Measured properties

## H8NF5 (I41/a, 56 atoms per cell, diffraction)
Experimental results
unit cell volume: 557.3 Å³

## ErAgSn (P63mc, 6 atoms per cell)
Experimental results
unit cell volume: 137.3 Å³

## KNaMnSi4O10 (P-1, Z = 2, diffraction)
Experimental results
unit cell volume: 473.3 Å³

## Ca3SiO5 (hatrurite, R3m, hexagonal axes, Z = 9)
Experimental results
unit cell volume: 1132 Å³

## C7H6CuIN4 (P-1, 38 atoms per cell, 293 K, diffraction)
Experimental results
unit cell volume: 471 Å³

## Hg3O2SO4 (P3121, 30 atoms per cell, X-ray diffraction)
Experimental results
unit cell volume: 431 Å³

## MgGa2O4 (spinel, Fd-3m, 56 atoms per cell, polycrystal)
Experimental results
unit cell volume: 567.7 Å³

## AlVMoO7 (Pnma, Z = 4, 293 K, diffraction)
Experimental results
unit cell volume: 558.8 Å³

## PdO2 (rutile, P42/mnm, Z = 2)
Experimental results
unit cell volume: 62.32 Å³

## Mg24Y5 (β bcc, I-43m, 58 atoms per cell, precipitate in Mg alloy)
Experimental results
unit cell volume: 1443 Å³

## Eu2TeO2 (I4/mmm, 10 atoms per cell, powder X-ray diffraction)
Experimental results
unit cell volume: 198.5 Å³

## Li2O (fluorite, Fm-3m, 12 atoms per cell, X-ray diffraction)
Experimental results
unit cell volume: 98.61 Å³

## ZrFe6Ge4 (R-3m, hexagonal axes, Z = 3, powder X-ray diffraction)
Experimental results
unit cell volume: 448.3 Å³

## Fe2B(PO4)3 (hexagonal, P63/m, 36 atoms per cell)
Experimental results
unit cell volume: 413.8 Å³

## MgNi3C (Pm-3m, Z = 1, powder)
Experimental results
unit cell volume: 55.39 Å³

## MnCl2 (rhombohedral, R-3m, Z = 3, 298 K, hexagonal axes, X-ray powder diffraction)
Experimental results
unit cell volume: 205.9 Å³

## Er3Fe5O12 (garnet, Ia-3d, Z = 8, 298 K)
Experimental results
unit cell volume: 1882 Å³

## InSb (zincblende, F-43m, Z = 4)
Experimental results
unit cell volume: 272 Å³

## MgSiH12O6F6 (P21/c, Z = 2, diffraction)
Experimental results
unit cell volume: 536.4 Å³

## MgHg (Pm-3m, 2 atoms per cell, diffraction)
Experimental results
unit cell volume: 40.71 Å³

## Tm4Zn5Ge6 (Cmc21, 60 atoms per cell, diffraction)
Experimental results
unit cell volume: 1165 Å³

## Cs2LiScBr6 (2L, P-3m1, 10 atoms per cell, powder X-ray diffraction)
Experimental results
unit cell volume: 327.3 Å³

## AgLa (CsCl type, Pm-3m, 2 atoms per cell, 298 K)
Experimental results
unit cell volume: 54.01 Å³

## C4S3N5 (P-1, Z = 2, 293 K, diffraction)
Experimental results
unit cell volume: 342.2 Å³